an estimate of Ce³⁺'s light (PBEsol ΔSCF and a learned potential's force constants) predicts that BaCaGeO4 [Pnma] has an estimated Ce³⁺ Stokes shift of 0.36 eV and an estimated FWHM of each of the two Ce³⁺ emission bands at 300 K of 251 meV.